Calculated properties

In the lab, Lu2Ge2O7 (P41212) shows a volume of 12.43 Å³/atom (diffraction). According to DFT (PBEsol), monoclinic Lu2Ge2O7 (C2/m, #12) has a mean atomic volume of 14 Å³/atom. According to r2SCAN+U, BiCoAsO6 (P312) has a formation energy of -1.3 eV per atom. At the PBEsol+DMFT at 600 K with a fixed double counting level, hexagonal Co3Si (P6_3/mmc, #194) (double counting: fixed, kelvin: 600) shows a magnetic-ion contribution to the states at the poorer edge of the DMFT gap (0 if there is no gap or a wide band sets it) of 0.0 %. According to DFT (PBEsol), rutile SnO2 ((001) plane strained biaxially by -1%) has an εzz (z normal to the (001) plane) of 0.746 %. At the r2SCAN+D4 level, NO2 (Cmc21) shows a formation energy of -0.1 eV per atom. At the r2SCAN meta-GGA level, hexagonal Sc2Co3Si (P6_3/mmc, #194) (treated as non-magnetic) shows a ρ of 6.14 g/cm³, a cohesion energy of 4.96 eV per atom and a DOS(EF) of 0.72 per eV per atom. At the r2SCAN meta-GGA level, Mn3Mo2O8 (P1) shows a ρ of 5.49 g/cm³, an energy relative to the most stable decomposition products of 124 meV/atom and a cohesion energy of 5.35 eV per atom. According to r2SCAN meta-GGA, orthorhombic Rb2LiVO4 (Cmc2_1, #36) has a net magnetization of 0.0 μB per atom. According to vdW-DF-C09, a slab cut parallel to the (10-10) plane of BaMg2 (approximately 11 Å thick, with Cd on the outermost Mg sites) has a work function of 1.4 eV. Experiment gives unstrained ZnSe (F-43m) a longitudinal speed of sound of 4.58 km/s, a transverse speed of sound of 2.46 km/s and a Debye temperature of 271 K. At the DFT (PBEsol) level, ZnSe (-0.8% uniaxial deformation along [001]) shows a longitudinal sound speed in the polycrystalline material of 4.412 km s⁻¹, a polycrystalline shear wave velocity of 2.309 km s⁻¹ and a θD^el of 273.4 K. At the PET-OMat-S+D3(BJ) (machine-learned potential) level, an atomically thin sheet of 3R-ZrCl2 (2 layers thick) shows an energy of cleavage of 0.3 J/m^2. According to r2SCAN+rVV10, monoclinic LiCuNbBr7 (C2/m, #12) has an energy relative to the most stable decomposition products of 9 meV/atom.